ordered MnAs0.5P0.5 (space group P-6m2, #187)
functional: DFT (r2SCAN)
electric field gradient V_zz at Mn: -2.48 ×10²¹ V/m²
asymmetry parameter of the electric field gradient at Mn: 0.00
Mn quadrupolar coupling magnitude: 19.8 MHz
highest nuclear quadrupole resonance frequency of manganese: 5.94 MHz
electric field gradient V_zz at As: 0.36 ×10²¹ V/m²
asymmetry parameter of the electric field gradient at As: 0.08

VWB2 (space group Amm2, #38)
functional: DFT (r2SCAN)
E_form: -0.70 eV atom⁻¹

Cs3VBr7 (space group P4/mbm, #127)
functional: hybrid DFT (HSE06)
size of the largest magnetic moment inside any vanadium atomic sphere: 1.04 Bohr magnetons

Ba2PdPtGa6 (space group R-3m)
functional: DFT (r2SCAN)
unscreened Drude plasma energy: 2.42 eV
lowest plasmon frequency: 11.93 eV
LSPR quality factor −ε′/ε″ (λ = 633 nm): 0.06
solar absorptance α_s (opaque): 40 %
daylight transmission at 10 nm thickness: 19 %
width of the energy range where the principal components of Re ε differ in sign: 0.00 eV

T′-Eu2CuO4
functional: r²SCAN+U
average Bader volume of Eu: 14.6 Å^3
average Bader volume of Cu: 11.5 Å^3
average Bader volume of O: 12.4 Å^3

MgSn2O5 (space group Cmcm), Li on Mg's site, in the growth that favours it most
functional: r²SCAN with HSE06 band edges
remark: further charges may be stable
formation energy with the Fermi level at midgap: 1.45 eV

ZrPd3 on an InP(100) substrate
functional: DFT (r2SCAN)
areal energy density of the interface: 0.85 J m-2

Pd3Ag4Au4 (space group Immm, #71)
functional: DFT (r2SCAN)
maximum ρλ over the transport axes: 14.7 ×10⁻¹⁶ Ω m²

Ba2HfO4 (space group I4/mmm)
functional: r²SCAN, with faces that a learned potential relaxed and DFT didn't
formation energy of a 5 nm nanoparticle from MLIP-relaxed slabs (no DFT relaxation): -3.278 eV atom⁻¹

CaMnCr4Se8 (space group F-43m, #216), uniaxial [111] strain of -1%
functional: hybrid DFT (HSE06)
wavenumber of the lowest-lying optical phonon at the Brillouin zone centre (negative if imaginary): 82.91 1/cm

HfCoGa2 (space group Cmcm, #63)
functional: PET-OMat-S (machine-learned potential)
wavenumber of the lowest-lying optical phonon at the Brillouin zone centre (negative if imaginary): 88.54 1/cm

NdCuGe2 (131) (space group Cmcm, #63), terminated by Cu over Ge
functional: DFT (r2SCAN)
work function: 3.98 eV

Ca4Cu3Si (space group Pmm2, #25)
functional: DFT (r2SCAN)
bulk modulus K: 43 GPa

Zn2Hg2SeTe3 (space group Cm, #8)
functional: sX-LDA
calculated minimum direct band gap: 0.198 eV

MgFeP2O7 (space group P-1, #2)
functional: r²SCAN+U
linear pressure coefficient of E_g: -9.3 meV/GPa
calculated derivative of the band gap with respect to ln V: 1.00 eV
calculated volume deformation potential of the minimum direct band gap: 0.99 eV
d(log moment)/d(log volume): 0.01
inverse volume compressibility: 107 GPa

cubic LiRhO2
functional: DFT (r2SCAN)
ratio of bulk to shear moduli (K/G): 2.60
speed of longitudinal sound waves: 5.71 km/s
transverse sound velocity: 2.88 km/s
v_m: 3.23 km/s
Debye temp.: 453 K
theoretical minimum κ_L: 1.4 W/(m K)

Zn2Sn3O8 (space group C2/m, #12)
functional: DFT (r2SCAN)
remark: has imaginary modes
wavenumber of the most imaginary phonon mode: -44 1/cm
frequency of the highest phonon mode: 697 1/cm
ω_LO,max at Γ: 689 1/cm

La2Rh4NiPdB2 (space group I4/mmm, #139)
functional: HISS
remark: without LO-TO splitting
highest-frequency Γ mode without LO–TO splitting: 586 1/cm

Ca3CuGa3Si2 (space group P-62m, #189)
functional: DFT (r2SCAN)
volume per atom: 19.7 A^3/atom

Y2SnF8 (space group C2/m, #12), hole carriers
functional: HSE06+SOC
thermoelectric power at 300 K and a carrier density of 1e+18 cm⁻³: 658 μV K⁻¹
thermoelectric power at 300 K and a carrier density of 1e+19 cm⁻³: 460 μV K⁻¹
thermoelectric power at 300 K and a carrier density of 1e+20 cm⁻³: 262 μV K⁻¹
thermoelectric power at 300 K and a carrier density of 1e+21 cm⁻³: 79 μV K⁻¹

MgCd3Pt4In4 (space group P-43m, #215)
functional: DFT-PBEsol
E_form: -0.40 eV atom⁻¹

NiGaV3Se8 (space group R3m)
functional: DFT (r2SCAN)
stiffness coefficient c11: 116 GPa
stiffness coefficient c12: 37.6 GPa
stiffness coefficient c13: 29.7 GPa
stiffness coefficient c33: 109 GPa
stiffness coefficient c44: 27.0 GPa
stiffness coefficient c14: 5.9 GPa

Ag2SO4 (space group I-42m, #121), hole carriers
functional: HSE06+SOC
thermoelectric power at 900 K and a carrier density of 1e+18 cm⁻³: 651 μV K⁻¹
thermoelectric power at 900 K and a carrier density of 1e+19 cm⁻³: 454 μV K⁻¹
thermoelectric power at 900 K and a carrier density of 1e+20 cm⁻³: 260 μV K⁻¹
thermoelectric power at 900 K and a carrier density of 1e+21 cm⁻³: 102 μV K⁻¹

Mg4PdAu2 (space group R-3m, #166)
functional: hybrid DFT (HSE06)
volume per atom: 18.8 A^3/atom

ordered Zr0.5Ti0.5O2 (space group C2/m, #12)
functional: DFT (r2SCAN)
bulk modulus K: 170 GPa
observed: Zr0.5Ti0.5O2 (columbite-type (alpha-PbO2), disordered cations, Pbcn): bulk modulus 144 GPa (ceramic, 300 K, high-pressure x-ray diffraction)

ScHfSi2 (space group Amm2, #38)
functional: DFT (r2SCAN)
CIELAB lightness: 73
redness (a*): 2
CIE b*: -3
C* (CIELAB color): 4

Ti8AlB18 (space group P6/mmm, #191), O(i) center
functional: DFT (r2SCAN)
binding energy (BE) of one additional O atom: -0.84 eV
relaxation volume of one O interstitial: 10.3 Å^3
total magnetic moment of the cell with one extra O atom relative to the pristine cell: 0.00 Bohr magnetons

Sc2AsS (space group P4/mmm, #123)
functional: DFT (r2SCAN)
volume per atom: 19.1 A^3/atom

AgGa0.75Al0.25Se2 (space group I-42d, #122), disordered solid solution
functional: hybrid DFT (HSE06)
calculated fundamental gap including spin–orbit effects: 1.57 eV
calculated E_g bowing factor: 0.15 eV

BaSr2TcO6 (space group Pc, #7)
functional: DFT (r2SCAN)
magnetization: 0.077 T
P(E_F): 100 %

NaBeN (space group Cmce, #64)
functional: DFT (r2SCAN)
valence-band separation E_v1 − E_v2: 0.16 eV

SrN6 (space group Fddd, #70)
functional: SCAN+rVV10
volume per atom: 14.5 A^3/atom